SCAN predicts that a neutral Hf vacancy (VHf) (site 1 of 2) in tetragonal Hf3TiN4 (I4/mmm) (32-atom supercell) has a density of states within about 0.4 eV of the Fermi energy of 0.304 states/eV per atom.
PBE gives a neutral C vacancy (VC) (site 2 of 2) in orthorhombic ZrTa2C3 (Immm) (30-atom supercell) a density of states within about 0.4 eV of the Fermi energy of 0.298 states/eV per atom.
PBE predicts that a substitutional Sn impurity at the W site (Sn(W)) (site 1 of 2) in orthorhombic VW2N3 (Amm2) (25% Sn doping) (remark: doubtful: the average over energy may be far from the value at the Fermi level itself, and can even change the other way) has a density of states within about 0.4 eV of the Fermi energy of 0.430 states/eV per atom.
LDA predicts that a substitutional I impurity at the Te site (ITe) in monoclinic InNbSe2Te2 (P2/m) (12.5% I doping) has a density of states within about 0.4 eV of the Fermi energy of 0.425 states/eV per atom.
rSCAN gives tetragonal La2PTe (P4/mmm) (remark: doubtful) a density of states within about 0.4 eV of the Fermi energy of 0.394 states/eV per atom.
r²SCAN gives fcc indium a density of states within about 0.4 eV of the Fermi energy of 0.423 states/eV per atom.
r²SCAN predicts that a neutral B vacancy (VB) (site 2 of 3) in ω-tungsten diboride (48-atom supercell) has a density of states within about 0.4 eV of the Fermi energy of 0.266 states/eV per atom.
LDA predicts that a substitutional Cd impurity at the Al site (CdAl) in hexagonal SrAlSi (P-6m2) (1-in-8 replacement) has a density of states within about 0.4 eV of the Fermi energy of 0.390 states/eV per atom.
r²SCAN predicts that ZrTi3Mo4Si8 (C2) (-2.25% uniaxial strain along [100], other dimensions held) has a density of states within about 0.4 eV of the Fermi energy of 0.531 states/eV per atom.
r²SCAN gives a neutral Al vacancy (VAl) (next to 4 Cu and 4 Ni) in monoclinic NiCu2Al3 (P2/m) (24-atom supercell) a density of states within about 0.4 eV of the Fermi energy of 0.251 states/eV per atom.
PBEsol predicts that rhombohedral PtCuAl4 (R-3m) has a density of states within about 0.4 eV of the Fermi energy of 0.345 states/eV per atom.
LDA predicts that cubic PdBiSe (P213) has a density of states within about 0.4 eV of the Fermi energy of 0.402 states/eV per atom.
r²SCAN predicts that a neutral Hf-on-Ta antisite (HfTa) (site 3 of 3) in monoclinic Hf2Ta3NbC6 (Pm) (24-atom supercell) has a density of states within about 0.4 eV of the Fermi energy of 0.253 states/eV per atom.
r²SCAN predicts that a substitutional Ni impurity at the Cu site (NiCu) in theta-CuGa2 (P4/mmm) (1-in-8 replacement) has a density of states within about 0.4 eV of the Fermi energy of 0.236 states/eV per atom.
PBE gives rhombohedral Ta2NbB6 (R-3m) (remark: doubtful) a density of states within about 0.4 eV of the Fermi energy of 0.324 states/eV per atom.
PBEsol predicts that cubic Si7C (P-43m) has a density of states within about 0.4 eV of the Fermi energy of 0.101 states/eV per atom and a mixing energy relative to C and Si in the Fd-3m structure of 168.1 meV/atom.
PBE+U gives tetragonal iron(II) oxide (P42/mmc) (remark: not the ground state) a density of states within about 0.4 eV of the Fermi energy of 0.033 states/eV per atom, a spin polarisation near the Fermi level of -21.00 % and a maximum site-projected spin moment of 3.758 Bohr magnetons. In the lab, FeO (Fm-3m) shows an ordered moment of 4.03 μB (for Fe, for the composition Fe₀.₉₉O, at 8 K, by neutron diffraction, on a powder).
PBEsol predicts that a substitutional Pt impurity at the Au site (PtAu) (next to 4 Ag and 8 Cu) in tetragonal Au2Ag3Cu3 (P4mm) (1-in-8 replacement) has a density of states within about 0.4 eV of the Fermi energy of 0.263 states/eV per atom.
PBE gives a neutral S vacancy (VS) (4-fold site) in tetragonal nonacobalt octasulfide (I4/mmm) (34-atom supercell) a density of states within about 0.4 eV of the Fermi energy of 0.693 states/eV per atom, a spin polarisation near the Fermi level of -18.08 %, a total magnetic moment per cell of 4.522 Bohr magnetons and a maximum site-projected spin moment of 1.207 Bohr magnetons.